Calculations on Zr_Sc in B-type Sc2O3 (C2/m) (site 4i at 0.14 0 0.49, in the growth that favours it most) with r2SCAN with HSE06 band edges (remark: further charges may be stable) yield a formation energy with Fermi level in mid gap of -1.47 eV.

With PBE0, we obtain for orthorhombic SrH2 a calculated band gap of 4.9 eV.

Calculations on MgHg3SeTe2S (Pm) with PET-OMat-S (machine-learned potential) yield a lowest optical phonon at the zone centre (negative if imaginary) of 15.51 cm⁻¹.

With r2SCAN+rVV10, we obtain for Rb3LiU2S6 (C2/m) a net magnetic moment of 0.3 μB per atom.

With DFT (r2SCAN), we obtain for o-MAX ScMo2AlC2 a resistivity at 300 K of 83 μΩ cm.

With r2SCAN with HSE06 band edges, we obtain for Mg_Y in pyrochlore Y2Ge2O7 (remark: further charges may be stable) a unpaired electrons (charge 0) of 1 and a unpaired electrons (charge -1) of 0.00.

With hybrid DFT (HSE06), we obtain for C_O in Zr2ON2 (P1) (site 1a at 0.29 0.3 0.82) (remark: further charges may be stable) a transition level above valence band (+4/+3) of 0.97 eV, a transition level below conduction band (+4/+3) of 1.68 eV, a transition level above valence band (+3/+2) of 1.31 eV, a transition level below conduction band (+3/+2) of 1.34 eV, a transition level above valence band (+2/-2) of 1.50 eV and a transition level below conduction band (+2/-2) of 1.15 eV.

With LDA (VWN), we obtain for Rh (Fm-3m) a density of states within about 0.4 eV of the Fermi level of 1.413 states/eV per atom.

Calculations on AlB2-type MnB2 (P6/mmm) with hybrid DFT (HSE06) (remark: not the ground state) yield a density of states within about 0.2 eV of the Fermi level of 0.284 states/eV per atom, a spin polarisation near the Fermi level of 46.94 % and a largest spin moment on one atom of 3.464 μB. When it is measured, the ordered moment is 2.6 μB (powder, for Mn, neutron diffraction).

With DFT (r2SCAN), we obtain for IrCuAl2 (Cmme) a reflectance (450 nm) of 48 %, a reflectance (550 nm) of 51 %, a reflectance (633 nm) of 54 % and a reflectance (650 nm) of 54 %.

With DFT (r2SCAN), we obtain for Ni3Rh (P63/mmc) a net magnetic moment of 0.9 μB per atom.

With DFT (r2SCAN), we obtain for SrAu6Si2 (P4/mmm) a nearest neighbours (Si–Si) of 2.46 Å, a nearest neighbours (Au–Si) of 2.51 Å, a nearest neighbours (Au–Au) of 2.92 Å and a nearest neighbours (Sr–Au) of 3.25 Å.

With r2SCAN+rVV10 with HSE06 band edges, we obtain for a face-centered cubic gold(111) contact to trigonal praseodymium oxysulfide (0001) (remark: this method failed a lab check: a barrier's change between two metals on one substrate; 4f levels left out) an electron barrier of 2.20 eV and a hole barrier of 1.68 eV.

With DFT (r2SCAN), we obtain for Ni2RhInB (P4/mmm) a field gradient Vzz (In) of 6.08 ×10²¹ V/m², a field gradient's asymmetry (In) of 0.00, a quadrupole coupling size (In) of 113 MHz, a highest NQR line (In) of 18.9 MHz, a field gradient Vzz (B) of -0.10 ×10²¹ V/m² and a field gradient's asymmetry (B) of 0.00.

Calculations on Sc3FeGa3Sn2 (P-62m) with DFT (r2SCAN) yield a states at the Fermi level per eV per atom of its element (Sc 3d) of 0.22, a states at the Fermi level per eV per atom of its element (Fe 3d) of 0.25, a states at the Fermi level per eV per atom of its element (Ga 4s) of 0.010, a states at the Fermi level per eV per atom of its element (Ga 4p) of 0.034, a states at the Fermi level per eV per atom of its element (Sn 5s) of 0.002 and a states at the Fermi level per eV per atom of its element (Sn 5p) of 0.058.

With DFT-PBEsol, we obtain for MgGe3S2Se2 (R-3m) a formation energy of -0.5 eV per atom.

With DFT-PBEsol, we obtain for NiPtF6 (R-3) (+1.5% biaxial strain in the (10-10) plane) a net magnetic moment of 0.2 μB per atom. In experiments on unstrained NiPtF6 (LiSbF6 type, R-3), the saturation moment per atom is 0.136 μB (4.2 K, magnetization vs 1/H).

With DFT (r2SCAN), we obtain for the N 1s core level of Ti4O3N (Pm-3m) (reference: TiN, in space group 225) a binding energy from the Fermi level of 397.48 eV, a binding energy shift of 0.31 eV, an initial state part of the shift of 0.30 eV and a screening part of the shift of 0.01 eV.

Calculations on 1T-PtS2 (P-3m1) with r2SCAN with spin–orbit coupling (remark: The undoped crystal's own electrons and holes change the coefficient by 10 μV/K or more up to 10¹⁸ per cm³ at 600 K and up to 10¹⁹ at 900 K, and the second set's often at heavier doping and lower temperature too. Those values, of which some even have their sign reversed, hang on the gap, and on giving electrons and holes the same relaxation time. r2SCAN usually makes a gap too narrow. HSE06 gives these bands a gap of 1.29 eV) yield a undoped Seebeck coefficient (600 K) of -258 μV/K and a undoped Seebeck coefficient (900 K) of -174 μV/K.

With rVV10, we obtain for a neutral S vacancy (site 3 of 4) in TiMo2NbS8 (Imm2) (24-atom cell) a density of states within about 0.4 eV of the Fermi level of 0.406 states/eV per atom, a spin polarisation near the Fermi level of 12.66 %, a net spin moment of the cell of 2.131 μB and a largest spin moment on one atom of 0.381 μB.

With r2SCAN+rVV10, we obtain for the (061) PaZr2 surface (Cmcm) a work function of 4.0 eV.

Calculations on Cs4Mn3SnCl12 (Im-3m) with r2SCAN+U+rVV10 yield an energy above hull of 15 meV/atom, a density of 3.66 g/cm³ and a formation energy with spin-orbit coupling of -1.883 eV/atom.

Calculations on electrons in LiY(BH4)4 (P-42m) with r2SCAN with spin–orbit coupling yield a Seebeck coefficient at 900 K (doping 1e+18 per cm³) of -780 μV/K, a Seebeck coefficient at 900 K (doping 1e+19 per cm³) of -582 μV/K, a Seebeck coefficient at 900 K (doping 1e+20 per cm³) of -384 μV/K and a Seebeck coefficient at 900 K (doping 1e+21 per cm³) of -188 μV/K.

Calculations on NaBiCd2Cl8 (P2/m) with hybrid DFT (HSE06) yield a calculated band gap of 4.0 eV.